Simulation summary

[PET-OMat-S+D3(BJ) (machine-learned potential)] ceria (CeO2), biaxially strained by +1.5% in the (001) plane: cell volume per atom = 13.6 Å^3/atom [observed: unstrained CeO2 (Fm-3m): volume 13.18 Å³/atom (298 K, diffraction)]
[DFT (r2SCAN)] Mo2GaAlB2 (Amm2, no. 38): cell volume per atom = 11.5 Å^3/atom
[MACE-MPA-0 (machine-learned potential)] MoRu3 (P-6m2, no. 187): cell volume per atom = 14.3 Å^3/atom
[DFT (r2SCAN)] NaLaO2 (Pmmn): cell volume per atom = 16.1 Å^3/atom
[DFT-PBEsol] Al3AsSb2 (P3m1, no. 156), -1.5% [0001] uniaxial strain: cell volume per atom = 26.9 Å^3/atom
[DFT (r2SCAN)] Th2USb2As3 (P4/nmm, no. 129): cell volume per atom = 26.6 Å^3/atom
[HSE06+D3] molybdenum sulfide selenide (P63mc, no. 186): cell volume per atom = 17.7 Å^3/atom
[DFT (r2SCAN)] TiGeO4 (I41md, no. 109): cell volume per atom = 9.9 Å^3/atom